Simulation summary

According to HSE06, K2SmYO4 [P2/m] (remark: 4f levels left out) has a computed min. direct gap of 5.40 eV.
According to HSE06, Ag2Sb2S5 [P-1] has a computed min. direct gap of 1.70 eV, a computed energy gap including spin-orbit interaction of 1.04 eV and a computed direct gap E_g,dir with spin-orbit coupling included of 1.64 eV.
At the HSE06 level, BaSrLuBiO6 [P2_1] shows a computed min. direct gap of 3.67 eV and a computed energy gap including spin-orbit interaction of 3.44 eV.
At the HSE06 level, LiAgIn2S4 [I-4] shows a computed min. direct gap of 2.40 eV.
According to HSE06, Na3VO3Se [R3c] has a computed min. direct gap of 4.09 eV and a computed energy gap including spin-orbit interaction of 4.01 eV.
According to HSE06, CaRu2O6 [Pnma] has a computed min. direct gap of 1.43 eV.
At the HSE06 level, Li2AgAsS4 [I-42m] shows a computed min. direct gap of 2.96 eV and a computed energy gap including spin-orbit interaction of 2.54 eV.
At the r²SCAN level, Rb2CuCl2F4 [I4/mmm] shows a computed min. direct gap of 1.06 eV.
According to HSE06, Bi2ZnTiO6 (bismuth zinc titanium oxide) [Cm] has a computed min. direct gap of 3.71 eV, a computed energy gap including spin-orbit interaction of 2.42 eV and a computed direct gap E_g,dir with spin-orbit coupling included of 3.52 eV.
According to HSE06, Rb2PtI6 (rubidium platinum iodide) [Fm-3m] has a computed min. direct gap of 1.05 eV, a computed energy gap including spin-orbit interaction of 0.91 eV and a computed direct gap E_g,dir with spin-orbit coupling included of 1.09 eV. Experiment gives it a band gap of 1.33 eV (powder).
At the HSE06 level, C2H6ONCl [P21/m] shows a computed min. direct gap of 5.92 eV and a computed energy gap including spin-orbit interaction of 5.75 eV.
According to HSE06, Rb4B9Se9 [P-1] has a computed min. direct gap of 3.28 eV and a computed energy gap including spin-orbit interaction of 3.18 eV.
According to HSE06, C12H5N5O2S6 [P-1] has a computed min. direct gap of 0.86 eV and a computed energy gap including spin-orbit interaction of 0.82 eV.
At the CAM-B3LYP level, monoclinic SrAl2O4 (at the r²SCAN equilibrium geometry) shows a computed min. direct gap of 9.22 eV. When it is measured, the band gap is 6.5 eV.
According to HSE06, ZnS (zinc sulfide) [P3m1] has a computed min. direct gap of 3.40 eV and a computed energy gap including spin-orbit interaction of 3.38 eV. Experimentally, ZnS (β, F-43m) has a band gap of 3.6 eV (0 K).
According to r²SCAN0, ottemannite Sn2S3 [Pnma] has a computed min. direct gap of 2.51 eV.
According to HSE06, RbK3O(NO2)2 [Immm] has a computed min. direct gap of 1.42 eV, a computed energy gap including spin-orbit interaction of 1.39 eV and a computed direct gap E_g,dir with spin-orbit coupling included of 1.42 eV.
According to r²SCAN, Pr4CuO7 (praseodymium copper oxide) [C2/m] (remark: 4f levels left out) has a computed min. direct gap of 1.20 eV.
At the r²SCAN+rVV10 level, CrTeBr [P3m1] shows a computed min. direct gap of 1.59 eV and a computed energy gap including spin-orbit interaction of 0.47 eV.
According to HSE06, C30H20Cu4N2O16 [P-1] has a computed min. direct gap of 3.42 eV.
At the HSE06 level, TlYTe2 (thallium yttrium telluride) [R-3m] shows a computed min. direct gap of 1.91 eV and a computed energy gap including spin-orbit interaction of 0.88 eV.
According to HSE06, zincblende MgSe [F-43m] has a computed min. direct gap of 3.67 eV and a computed energy gap including spin-orbit interaction of 3.53 eV. When it is measured, the band gap is 4.05 eV (zinc blende, 300 K).
According to HSE06, C5H4BrCl2CuN [C2/c] has a computed min. direct gap of 3.12 eV.
At the PBEsol level, Mn4Nb2O9 (manganese niobium oxide) [P-3c1] shows a computed min. direct gap of 1.22 eV.
According to HSE06, CuFeSc2O5 (copper iron scandium oxide) [P-6m2] has a computed min. direct gap of 2.09 eV, a density of 4.45 g/cm3 and an energy above the convex hull of competing phases of 16 meV atom⁻¹.
At the HSE06 level, K3MnCr2S6 (potassium manganese chromium sulfide) [C2/m] shows a computed min. direct gap of 0.82 eV.
At the HSE06 level, SnSO4 [P-1] shows a computed min. direct gap of 4.52 eV and a computed energy gap including spin-orbit interaction of 4.43 eV.
At the HSE06 level, NaBa2AlP3 [C2/m] shows a computed min. direct gap of 0.85 eV and a computed energy gap including spin-orbit interaction of 0.85 eV.
According to HSE06, KLi6BiO6 (potassium lithium bismuth oxide) [R-3m] has a computed min. direct gap of 3.38 eV, a computed energy gap including spin-orbit interaction of 3.27 eV and a computed direct gap E_g,dir with spin-orbit coupling included of 3.42 eV.
At the HSE06 level, ZnBe2Te3 (zinc beryllium telluride) [Cmc2_1] shows a computed min. direct gap of 3.01 eV.
According to HSE06, CsMgBr3 (cesium magnesium bromide) [P6_3/mmc] has a computed min. direct gap of 5.47 eV.
At the HSE06 level, Ag2CdSnSe2S2 [C2] shows a computed min. direct gap of 1.02 eV, a computed energy gap including spin-orbit interaction of 0.99 eV and a computed direct gap E_g,dir with spin-orbit coupling included of 0.99 eV.